Cu₂HgSnTe₃.₆S₀.₄ (#121), chemically disordered alloy | r2SCAN+rVV10 | formation energy: -0.18 eV per atom
glassy germanium-tellurium-selenium (43 at.% Ge, 19 at.% Te and 38 at.% Se) | r²SCAN (remark: a learned potential made the glass) | static dielectric constant: 17.387
HgZn<sub>3</sub>Se<sub>2</sub>Te<sub>2</sub> (P3m1), -1.5% uniaxial strain along [11-20] | Stillinger-Weber (force field) | lowest optical phonon at the zone centre (negative if imaginary): 35.37 cm⁻¹
Ni<sub>3</sub>InAs (Pbcm) | r²SCAN | resistivity times mean free path along worst axis: 28.4 ×10⁻¹⁶ Ω m²
Bi<sub>2</sub>Cu<sub>2</sub>O<sub>2</sub>SeS (P4mm) | HSE | calculated least direct gap: 1.37 eV | calculated band gap with spin-orbit coupling: 0.82 eV | calculated least direct gap with spin-orbit coupling: 0.91 eV [measured: BiCuOS0.5Se0.5 (alloy, P4/nmm): band gap = 0.89 eV (infrared diffuse reflectance)]
Sr<sub>2</sub>Al<sub>2</sub>O<sub>5</sub> (Ima2) | r2SCAN shifted to the HSE06 gap | onset of direct absorption at 1 per μm: 5.12 eV | calculated onset above band gap: 0.55 eV | onset of direct absorption at 10 per μm: 6.24 eV | direct absorption at 589 nm: 0.00 per μm | efficiency of an ideal solar cell 0.5 μm thick by direct absorption: 0.0 %
W<sub>3</sub>Zn<sub>2</sub>CdIn<sub>6</sub> (Fmmm) | r2SCAN+SOC (remark: doubtful: it includes the strain energy of another functional's geometry) | formation energy: 0.42 eV per atom
C<sub>21</sub>H<sub>15</sub>BrO (Cc) | r2SCAN+rVV10 | distance to the next valence band: 0.00 eV
ZrFe<sub>4</sub>Al<sub>8</sub> (I4/mmm), at 5 GPa | WC | net magnetic moment: 0.35 μB per atom
GaAlSb2 (R3m) | r2SCAN+rVV10 shifted to the HSE06 gap | refractive index at 589 nm (across c): 4.16 | refractive index at 589 nm (along c): 4.17
Au<sub>2</sub>Sb<sub>3</sub> (P6<sub>3</sub>/mmc) | r²SCAN (remark: without LO-TO splitting) | highest zone-center phonon frequency: 119 cm⁻¹
R-3m KSmS2(10-14) on P4/nmm CaHBr(001) | r2SCAN+rVV10 with HSE06 band edges (remark: 4f levels left out) | valence offset (film less substrate): 1.98 eV | conduction offset (film less substrate): -0.0804 eV